Compound  Space group  System  Theory  Remark  Result  lab value
orthorhombic La2Cu2O5  #55  -  PET-MAD-S 1.6 (machine-learned potential)  -  volume per atom 12.2 Å^3/atom  volume 12.52 Å³/atom (296 K, diffraction)
Co0.492Au0.508  #225  disordered solid solution  r2SCAN  -  enthalpy of mixing 196.8 meV/atom; alloy interaction parameter 0.787 eV per shared site; net spin magnetization 0.98 μB/atom; ρ 14.54 g/cm³; V/V_Vegard − 1 5.5 %  -
orthorhombic Y5Ir2In4  #55  (110) facet, half a layer of In termination above YIr  r2SCAN  -  work function Φ 3.80 eV  -
tetragonal RuCuAl3  #107  -  MACE-MPA-0 (machine-learned potential)  -  formation energy -0.43 eV per atom  -
monoclinic LuGaO  #15  -  r2SCAN  -  ρ 9.04 g/cm³; decomposition energy (negative if stable) 72 meV/atom; cohesive energy 5.63 eV per atom; total DOS at the Fermi energy 0.12 per eV per atom  -
monoclinic Rb3TlPu2Se6  #12  -  r2SCAN+rVV10 shifted to the HSE06 gap  -  refractive index in the long-wavelength limit 2.89; electronic dielectric constant 8.37; refractive index at 589 nm 2.39; zero-frequency electronic birefringence Δn(0) 0.792; birefringence value (Δn) at λ = 589 nm 0.499; absorption threshold for vertical transitions at α = 1 μm⁻¹ 0.66 eV  -
V5CrGe2  P-4m2  -  r2SCAN  -  logarithmic derivative of the magnetic moment with respect to volume 7.54; bulk modulus (K) 173 GPa  -
monoclinic GaIrCl6  #5  -  r2SCAN+rVV10  -  formation energy -1.09 eV per atom  -
Lu2Mn2O7  Fd-3m  -  r2SCAN+U  -  net spin moment 0.55 μB/atom  saturation moment per atom 0.4727 μB (powder, 5 K, magnetization versus field)
tetragonal Ca2InO3F  #129  -  r2SCAN  -  n(In 5s) per atom summed over filled states 0.5; occupied In 5s band center relative to the valence band maximum -5.46 eV; n(In 5p) per atom summed over filled states 0.7; occupied In 5p band center relative to the valence band maximum -3.51 eV; n(O 2p) per atom summed over filled states 5.2; occupied O 2p band center relative to the valence band maximum -2.08 eV  -
Ba4Mn3O7(BO3)  Amm2  -  r2SCAN+U  -  AFM ordering temperature (TN) 101 K; TMF 229 K; Weiss constant θ 72 K; spin-wave bandwidth 52 meV; maximum spin-wave velocity 5.3 km s⁻¹; magnon velocity (minimum) 3.1 km s⁻¹  -
rhombohedral CdHfN2  #166  (10-17) facet  r2SCAN  -  γ_surf 1.30 J/m²  -
trigonal Mg2Zr3TiC2  #156  -  r2SCAN  -  net spin moment 0.05 μB/atom  -
Sb2OS2  Cmc21  -  r2SCAN+D3(BJ)  doubtful: it relaxed to a cell whose proportions differ from the given one's by over 8%  maximum zone-centre vibrational frequency of the computational cell 488.9 1/cm  -
Ag2MgCoF6  P21/c  -  HSE06  -  magnitude of the largest Co magnetic moment within atomic spheres 2.66 μ_B  -
tetragonal Cu6AgAuZn4  #139  -  PET-OMat-S (machine-learned potential)  -  volume per atom 13.6 Å^3/atom  -
ζ-Fe2N-type W2C(101) on a rhombohedral TlBiS2(0001) substrate  -  -  r2SCAN+rVV10  this method failed a lab check: work of separation  work of separation per unit area 1.95 J/m²  -
tetragonal HfIr2Si2  #139  -  r2SCAN  -  volume-normalized absorption cross section of a small nanosphere in water (400–700 nm) 17 μm²/μm³; volume-normalized absorption cross section of a small nanosphere in water (700–1350 nm) 5.4 μm²/μm³  -
monoclinic AgCdInSe3  #8  T = 300 K  r2SCAN+rVV10  -  κph ∥ a 0.64 W m-1 K-1; lattice thermal conductivity along the b axis 1.1 W m-1 K-1; lattice part of the thermal conductivity along c 0.67 W m-1 K-1  -
monoclinic Sr2Al3GaSe8  #6  -  PBEsol  -  volume per atom 26.1 Å^3/atom  -
hexagonal GdCu5  -  -  r2SCAN  -  volume per atom 14.7 Å^3/atom  volume 15.02 Å³/atom (diffraction)
tetragonal Ag2GaAlTe4  #82  point defect Si_{Ga}  r2SCAN+rVV10 with HSE06 band edges  further charges may be stable  zero-phonon line for hole capture in charge state -1 1.17 eV; lattice relaxation energy for hole capture by the -1 charge state 0.68 eV; peak emission energy Eem for hole capture at charge -1 (if radiative) 0.49 eV; emission FWHM at room temperature for hole capture in charge state -1 0.44 eV  -
trigonal Mg2Al2Se3S2  #164  (0001) facet  band alignment in G0W0 (on r2SCAN's bands)  -  IP (G0W0, most stable surface) 6.16 eV; depth of the G0W0 quasiparticle conduction band edge below the vacuum level 3.08 eV  -
tetragonal BaN2 (barium pernitride)  #139  -  r2SCAN  -  ρ 4.90 g/cm³; cohesive energy 4.55 eV per atom; total DOS at the Fermi energy 0.085 per eV per atom  -
tetragonal ZrNbAl  #139  -  r2SCAN  -  unscreened Drude plasma energy 4.53 eV; minimum Drude plasma frequency over polarization directions 4.33 eV; ħω of the lowest plasmon 16.80 eV; solar energy absorption of an opaque layer 42 %; visible light transmittance of a 10 nm film 25 %; spectral width of the hyperbolic regime 0.00 eV  -
monoclinic ScS2  #12  -  r2SCAN  -  formation energy -1.80 eV per atom  -
cubic CoPt7  #225  -  r2SCAN  -  n(Co 3d) per atom summed over filled states 7.5; band center ε_3d − EF of occupied Co states -2.91 eV; n(Pt 5d) per atom summed over filled states 8.9; band center ε_5d − EF of occupied Pt states -3.55 eV  -
rhombohedral Ti2AuC  #160  -  PET-OMAD-S (machine-learned potential)  -  VRH shear modulus G 59.67 GPa; aggregate Young's modulus Y (VRH) 159.1 GPa; C11 243.5 GPa; C12 108.1 GPa; C13 115.2 GPa; C33 265.3 GPa  -
triclinic C12H14O5S  #2  -  r2SCAN+rVV10  -  me* at 5° from b 4.2 m_e; electron mass 20° off the a-axis 15 m_e  -
Sn(SCN)2  P-1  -  HSE06  -  HSE06 minimum same-k energy spacing from the lowest conduction band to the next near the conduction band minimum (up to 5 eV) 0.52 eV; HSE06 mean effective mass m* of the heavier charge carrier 1.43 m_e  -
triclinic MnIn2F6  #2  -  r2SCAN+rVV10 with independent particles and HSE06's gap, at long wavelengths  -  zero-frequency birefringence at the independent-particle level 0.147; n(0) (IPA) 1.72  -
tetragonal Ba2LaBiO6  #87  -  HSE06  -  computed direct band gap 3.78 eV; computed Eg^SOC 3.51 eV; computed smallest direct gap including spin–orbit coupling (SOC) 3.83 eV  Ba2LaBiO6 (C2/m): band gap 1.6 eV (optical absorption); Ba2LaBiO6 (monoclinic double perovskite, C2/m): optical gap 1.77 eV (powder, diffuse reflectance)